1. hexagonal La3NiPt2Sn3 (space group P-62m): r²SCAN states at the Fermi level per eV per atom of its element (La 5d) 0.30, states at the Fermi level per eV per atom of its element (La 4f) 0.053, states at the Fermi level per eV per atom of its element (Ni 3d) 0.46, states at the Fermi level per eV per atom of its element (Pt 5d) 0.096, states at the Fermi level per eV per atom of its element (Sn 5s) 0.061, states at the Fermi level per eV per atom of its element (Sn 5p) 0.20
2. monoclinic Y3Pt2Ga4(110) slab (space group C2/m), thickness t = 7.9 Å: mTASK density of states within about 0.2 eV of the Fermi level 0.461 states/eV per atom
3. trigonal LaRhTeO6 (space group P-31c): r²SCAN shear modulus 53.8 GPa, Young's modulus 144 GPa, Poisson ratio 0.34, density 6.26 g/cm³, hydrostatic bulk modulus 145 GPa, universal anisotropy index 0.67
4. monoclinic RbCaZnBr5 (space group C2/c): r2SCAN+rVV10 nearest neighbours (Zn–Br) 2.41 Å, nearest neighbours (Ca–Br) 2.75 Å, nearest neighbours (Rb–Br) 3.30 Å
5. hexagonal RbMgF3 (space group P63/mmc), Al on Mg's site, site 4f at 1/3 2/3 0.65, in the growth that favours it most: r2SCAN with HSE06 band edges (remark: further charges may be stable) formation energy with Fermi level in mid gap -1.41 eV
6. cubic Cr2MoFe (space group Fm-3m): RPA@PBEsol (remark: not the ground state; doubtful: it includes the strain energy of another functional's geometry) formation energy 0.16 eV per atom
7. monoclinic Co5Ir3 (space group C2/c): r²SCAN shear modulus 115 GPa, Young's modulus 301 GPa, Poisson ratio 0.31, density 14.8 g/cm³, hydrostatic bulk modulus 257 GPa, universal anisotropy index 0.10
8. trigonal Na2Sr2N (space group P-3m1): time-dependent r2SCAN main peak of electron energy loss by TDDFT 6.0 eV
9. Co5Ge (space group Cmmm): r²SCAN largest atomic moment 1.82 μB, magnetisation 1.46 T, size of the spin polarisation at Fermi level 44 %, lead of parallel spins over the best other order 117 meV per magnetic atom
10. single-layer PtSe2 on a VS2 electrode: r2SCAN+rVV10 unrelaxed work of separation 0.307 J/m², spacing 3.244 Å, work function of the contact 5.683 eV, change of vacuum level on adding the sheet -0.343 eV
11. hexagonal TiNbAlC (space group P63mc): r²SCAN theoretical band gap 0.00 eV
12. tetragonal ordered Mg0.25Zn0.75Se (space group I-42m): r²SCAN largest Pockels coefficient 2.29 pm/V, largest n3r 31.7 pm/V, largest n3r over the permittivity along the field 3.64 pm/V
13. rhombohedral Mg2Pd3Ag2 (space group R-3m): r²SCAN mean Bader basin volume (Mg) 5.9 Å³, mean Bader basin volume (Pd) 21.7 Å³, mean Bader basin volume (Ag) 21.1 Å³
14. orthorhombic MgPtAl2 (space group Cmcm): r²SCAN field gradient Vzz (Mg) 2.56 ×10²¹ V/m², field gradient's asymmetry (Mg) 0.99, quadrupole coupling size (Mg) 12.3 MHz, highest NQR line (Mg) 3.27 MHz, field gradient Vzz (Al) 1.55 ×10²¹ V/m², field gradient's asymmetry (Al) 0.12
15. Zr6Fe7Al16 (space group Fm-3m): r²SCAN formation energy -0.42 eV per atom
16. orthorhombic Cu2MnSiS4 (space group Pmn21): r²SCAN volume 18.4 Å³ per atom
17. monoclinic CsGa4O(OH)3F8 (space group Cm): r²SCAN bulk modulus 73 GPa
18. LaOBr/BiOI bilayer: r2SCAN+rVV10 with HSE06 band edges (remark: this method failed a lab check: barrier for holes) hole barrier from the lower sheet into the upper 1.11 eV
19. tetragonal MnAu2 (space group I4/mmm): r²SCAN elastic constant (C11) 139 GPa, elastic constant (C12) 127 GPa, elastic constant (C13) 116 GPa, elastic constant (C33) 187 GPa, elastic constant (C44) 57.9 GPa, elastic constant (C66) 82.8 GPa
20. trigonal Sr2SeI2 (space group P-3m1): optB88-vdW lowest optical phonon at the zone centre (negative if imaginary) 46.81 cm⁻¹
21. monoclinic C8H10 (space group P21/c), pressurized to 4 GPa: HSE06+D3 volume 7.1 Å³ per atom; vs experimental value: C8H10 (P21/c) at ambient pressure: volume = 9.18 Å³/atom (160 K, diffraction)
22. Heusler Au2ZrIn (space group Fm-3m), (110) surface, ending in Au2ZrIn over Au2ZrIn: r²SCAN surface energy 1.14 J/m²
23. orthorhombic LaAgZn2 (space group Cmcm): r²SCAN colour CIELAB (L*) 83, colour CIELAB (a*) -2, colour CIELAB (b*) 8, colour CIELAB (C*) 8
24. tetragonal YCu2Au4 (space group I4/mmm): r²SCAN interband ε2 (0.5 eV) 90, interband ε2 (0.75 eV) 45, interband ε2 (1 eV) 41, interband ε2 (1.25 eV) 37, interband ε2 (1.5 eV) 21, interband ε2 (2 eV) 14